Crystal; Space group; System; Functional; Remark; Result; lab value
Bi2Te2Se/HfNI heterobilayer; -; -; r2SCAN+rVV10; unreliable, as it has next to no gap; "binding energy Eb 14.25 meV Å⁻²; d_int 3.752 Å"; -
BaY2Te4; No. 63; temperature: 600 K; r2SCAN+rVV10; -; "lattice thermal conductivity along the a axis 0.88 W/m·K; LTC along the b-axis 0.58 W/m·K; c-axis lattice thermal conductivity 0.50 W/m·K"; -
MgCd3S4; No. 215; holes in the valence band; HSE06+SOC; -; "largest ratio of power factor to scattering time at 300 K 19 ×10¹⁰ W/(m K² s); largest ratio of power factor to scattering time at 600 K 54 ×10¹⁰ W/(m K² s); largest ratio of power factor to scattering time at 900 K 85 ×10¹⁰ W/(m K² s)"; -
CsH5P2O6; C2/c; H vacancy, site 8f at 0.19 0.43 0.4, in equilibrium with the phases into which the crystal would decompose; r2SCAN with HSE06 band edges; By its imaginary polar vibration the perfect crystal would distort at 0 K, and these numbers are for the undistorted form; "formation energy at the VBM for charge state +1 0.97 eV; formation energy at the VBM for charge state 0 2.98 eV; formation energy at the VBM for charge state -1 4.78 eV"; -
SiSTe; No. 166; -; HSE06+D3(BJ); without LO-TO splitting; top zone-centre optical mode 449 cm^-1; -
C6H6In2Br2Se4; P-1; at 1 GPa; HSE06+D3; -; "ρ 3.693 g cm⁻³; avg. NN distance rNN 1.491 Å; average distance from the Br site to its first coordination shell 1.897 Å"; -
blödite-type Na2Zn(SO4)2·4H2O; -; -; r2SCAN meta-GGA; -; "C11 62.2 GPa; C12 28.5 GPa; C13 28.4 GPa; C22 60.9 GPa; C23 20.8 GPa; C33 76.6 GPa"; -
Ba3SrSe3Te; No. 71; -; GGA-PBEsol; -; "direction-averaged hole mass mh (harmonic mean) 0.406 m_0; Hill shear modulus 22.46 GPa; modulus of elasticity (Hill average) 56.46 GPa; largest normal-mode wavenumber at the simulation cell's Brillouin-zone center 142.6 cm^-1; ΔE_mix vs. I4/mmm Ba4Se3Te and I4/mmm Sr4Se3Te 10.31 meV atom⁻¹; Poisson's ratio (Hill) 0.257"; -
LaTiSi3; No. 194; -; r2SCAN meta-GGA; -; "G 77.0 GPa; Young's modulus E 186 GPa; Poisson's ratio 0.20; ρ 4.66 g cm⁻³; bulk modulus under hydrostatic loading 104 GPa; universal anisotropy 0.07"; -
CsLiInBi; No. 160; -; GGA-PBEsol; -; lowest Γ-point phonon frequency excluding acoustic modes (imaginary reported as negative) 46.27 cm^-1; -
NaAg3O2; Ibam; (010) surface, ending in half a plane of Ag over O, from the bulk band edges; r2SCAN meta-GGA; -; CBM depth below vacuum 4.24 eV; -
Ag2CdSiTeS3; No. 8; Ge substituting for Te (GeTe); the study of a defect (r2SCAN, against HSE06's band edges); -; ΔEf of the defect at midgap under optimal growth conditions for its formation 1.55 eV; -
CuGaSeS; No. 24; -; PET-MAD-S 1.6 (machine-learned potential); -; E_form -0.65 eV/atom; -
LiBaMnS3; No. 11; -; r2SCAN meta-GGA; -; "electric field gradient Vzz at Li -0.058 ×10²¹ V/m²; Li quadrupolar asymmetry parameter ηQ 0.76; magnitude of the Li quadrupole coupling constant 0.056 MHz; frequency of the uppermost Li NQR line 0.031 MHz; electric field gradient Vzz at Ba 10.6 ×10²¹ V/m²; Ba quadrupolar asymmetry parameter ηQ 0.12"; -
CrNi6Cu; No. 123; -; r2SCAN meta-GGA; -; "ħω_p (intraband, unscreened) 3.87 eV; minimum unscreened plasma energy over polarizations 2.58 eV; lowest plasmon frequency 11.37 eV; localized surface plasmon resonance quality factor −ε1/ε2 at 633 nm 0.61; solar absorptance at zero transmittance 29 %; daylight transmittance of a 10 nm film 16 %"; -
Ni2VGe; P63/mmc; (21-30) surface; r2SCAN meta-GGA; -; surface energy σ 1.99 J/m2; -
Co2Rh3; No. 12; -; r2SCAN meta-GGA; -; "logarithmic volume derivative of the magnetic moment 2.06; bulk modulus under hydrostatic loading 215 GPa"; -
Pb3GeO5; No. 4; -; r2SCAN meta-GGA; -; "frequency of the most intense Raman mode 144 cm^-1; area percentage of the strongest Raman peak 28; scattering efficiency of the strongest Raman line 490 ×10⁻⁹ per cm per sr; spectrally integrated Raman efficiency (all bands) 1800 ×10⁻⁹ per cm per sr; directionally averaged high-frequency permittivity 5.01"; -
EuZnCl4; No. 88; -; r2SCAN+rVV10; -; "opposite-spin valence band edge below the VBM 3.92 eV; opposite-spin CBM relative to the overall CBM 0.15 eV"; -
MoSnSSe3; No. 8; -; optPBE-vdW; -; N(E) within ~0.2 eV of EF 0.386 states/eV per atom; -
Mg2PdAu4Zn; No. 123; -; r2SCAN meta-GGA; -; "real part of the dielectric constant at a wavelength of 633 nm -11; optical dielectric constant (imaginary part, 633 nm) 11"; -
ScMg2Ir2; No. 65; -; r2SCAN meta-GGA; -; "spectral extent of optical hyperbolicity 0.00 eV; avg. Im ε_inter for λ from 800 to 2500 nm 25"; -
CuAu-ordered copper aluminum diselenide; -; -; r2SCAN+rVV10; -; "linear pressure coefficient of Eg -14.7 meV/GPa; calculated V(dE_g/dV) 0.34 eV; calculated dE_g^dir/d ln V 0.34 eV; bulk modulus under hydrostatic loading 23.5 GPa"; CuAlSe2 (chalcopyrite, I-42d): bulk modulus = 84 GPa
In3Al2P5; No. 12; under biaxial strain of +2.4% in the (001) plane; GAM; -; calculated bandgap 0.00 eV; In3Al2P5 (alloy, P63mc): band gap = 2.23 eV (nanostructure, 300 K, photoluminescence)
Rb3LiTi7O16; P1; -; r2SCAN meta-GGA; -; r2SCAN band gap without spin-orbit coupling 3.38 eV; -
ScRh4Ge6; No. 121; -; r2SCAN meta-GGA; -; ρ × λ (worst axis) 33.5 ×10⁻¹⁶ Ω m²; -
Zr2CB; Pmma; -; rSCAN; -; average volume per atom 13.8 Å³/atom; -
BaCa2Ga2Al3; No. 194; -; r2SCAN meta-GGA; -; "R(450 nm) 52 %; R(550 nm) 56 %; R(633 nm) 54 %; R(650 nm) 53 %"; -
MgScGa; No. 157; Si substituting for Ga (SiGa) (next to 6 Mg and 3 Sc), 1 of 9 replaced; r2SCAN+SOC; -; energy of substitution 0.25 eV; -
Ti4CO; No. 109; (110)-oriented surface, terminated by 2 Ti, with CO beneath; r2SCAN meta-GGA; -; work function Φ 3.37 eV; -
Sr3PdSi2; P21/c; -; r2SCAN shifted to the HSE06 gap; -; "long-wavelength refractive index 4.86; high-frequency dielectric constant 23.6; n(589 nm) 3.08; static electronic birefringence 1.472; refractive-index anisotropy at 589 nm 0.471; direct optical absorption onset E_onset at 1 μm⁻¹ 0.36 eV"; -
Ni2ScAsO6; No. 146; -; r2SCAN+U and HSE06; -; "high-frequency dielectric constant 4.26; ε_ionic 8.53; RI 2.06; optical birefringence 0.016; sub-bandgap reflectance 0.121; electronic polarisability 12.5 Å³ per formula unit"; -